DFT results

PBEsol, at the ground state's structure predicts that monoclinic CaY(BO3)(CO3) (No. 13) has an estimated E_C − E_5d(Ce³⁺) of 0.65 eV.
r²SCAN+rVV10 with HSE06 band edges predicts that a monoclinic Ni3Sn4(001) contact on cuprite Cu2O(110) (remark: this method failed a lab check: a barrier's change between two metals on one substrate) has an n-SBH of 0.93 eV and a p-SBH of 1.03 eV.
r2SCAN meta-GGA predicts that monoclinic K2CrO3 (No. 15) (remark: the magnetic order is undecided) has a max. atomic moment of 1.54 μ_B, a magnetization of 0.25 T and a lowest energy among non-FM spin configurations, referenced to FM of 0.0 meV per magnetic atom.
DFT (PBEsol) gives KAg3F6 (Cmmm) a formation energy of -1.44 eV atom⁻¹.
r²SCAN+rVV10 predicts that C2H4AgN3S2 (P21/c) has an atomic volume of 12.5 Å³/atom. In the lab, it shows a volume of 12.92 Å³/atom (100 K, diffraction).
r2SCAN meta-GGA gives tetragonal Au2NbAl (No. 123) an imaginary part of the interband dielectric function at 3 eV of 17 and an imaginary part of the interband dielectric function at 5 eV of 8.0.
HSE06 hybrid DFT predicts that hexagonal MnNi3 (0001) (No. 194) (6.1 Å thick film) (remark: doubtful) has a near-Fermi-level density of states (DOS, window half-width ≈ 0.2 eV) of 0.184 states/eV per atom and a spin polarization near the Fermi level of 10.40 %.
DFT (PBEsol) gives tetragonal Sr2RhPtSi2 (No. 115) an atomic volume of 23.1 Å³/atom.
r2SCAN meta-GGA gives cubic scandium (1 0 0) (No. 225) a specific surface energy of 1.15 J m-2.
r²SCAN with HSE06 band edges predicts that a vacant arsenic site in cubic ordered In0.25Al0.75As (No. 215) (defect formation energy minimized over growth conditions) has a formation energy with the Fermi level at midgap of 3.05 eV.
DFT (PBEsol) gives tetragonal Sr3Cu2Fe2O5Se2 (No. 139) a near-Fermi-level density of states (DOS, window half-width ≈ 0.4 eV) of 0.329 states/eV per atom, a spin polarization near the Fermi level of -22.30 % and a largest on-site spin moment of 2.956 μ_B. Experiment gives Sr3Cu2Fe2O5Se2 (I4/mmm) an ordered moment of 3.6 μB (for Fe, 2 K, neutron powder diffraction).
r2SCAN meta-GGA gives TiCoZn (P4mm) an atomic volume of 13.5 Å³/atom.
optB88-vdW predicts that CsCl-type thallous iodide has an atomic volume of 37.9 Å³/atom. Experimentally, TlI (Pm-3m) has a volume of 36.99 Å³/atom (diffraction).
PET-OMat-S (machine-learned potential) predicts that tetragonal NbIr2Cu (No. 139) has a C44 of 123.1 GPa, a ν_VRH of 0.323, a polycrystalline P-wave velocity of 4.984 km s⁻¹, a transverse acoustic velocity v_T in polycrystalline form of 2.547 km s⁻¹ and a Debye characteristic temperature from elastic data of 346.2 K.
r2SCAN meta-GGA gives Bi3ScO6 (R-3) an average electron effective mass of 1.10 m_e.
r2SCAN meta-GGA predicts that cubic CrMnFeAs (No. 216) has a Cr magnetic moment of -2.76 μ_B, a Mn magnetic moment of 3.38 μ_B, a Fe magnetic moment of 1.50 μ_B and an As magnetic moment of 0.08 μ_B.
r2SCAN meta-GGA gives Na2MgCl4 (Pbam) (at 300 K) a median speed of heat-carrying phonons along the lowest-κ direction of 1.5 km s⁻¹ and a median relaxation time of heat-carrying phonons along the lowest-κ direction of 1.8 ps.
r2SCAN meta-GGA gives tetragonal AuCu (1 1 0) (No. 141) (12.0 Å thick film) a specific surface energy of 1.33 J m-2.
r²SCAN+rVV10 with HSE06 band edges predicts that a vanadium-for-magnesium substitution in trigonal ordered Mg0.5Cd0.5Se (No. 156) has a charge-state transition level (0/+1) referenced to the VBM of 1.47 eV and a charge-state transition level (0/+1) under the CBM of 0.90 eV.
r2SCAN meta-GGA predicts that monoclinic LYB (No. 14) has an energy above the hull (EAH) of 5 meV/atom, a cohesive energy of 5.71 eV atom⁻¹ and a ρ of 2.73 g/cm^3.
r2SCAN meta-GGA predicts that Ba(NO3)Cl (Pnma) has a highest polar longitudinal optical phonon frequency of 1467 cm^-1.
r2SCAN meta-GGA gives rhombohedral Rb2YGaBr6 (No. 148) a lowest optical phonon frequency at Γ (imaginary shown as negative) of 11.05 cm^-1, a ⟨ε_∞⟩ of 3.290, a zero-frequency electronic refractive index (directional average) of 1.814 and an optical anisotropy Δn (n_e − n_o) of -0.034.
r2SCAN meta-GGA predicts that monoclinic LaMnOSe2 (No. 12) (temp. 300 K) has a 50% thermal conductivity accumulation frequency at 100 nm grain size of 68 cm^-1 and a 90% thermal conductivity accumulation frequency at 100 nm grain size of 138 cm^-1.
r2SCAN meta-GGA predicts that GdSi2 (P6/mmm) has a compression modulus of 89 GPa.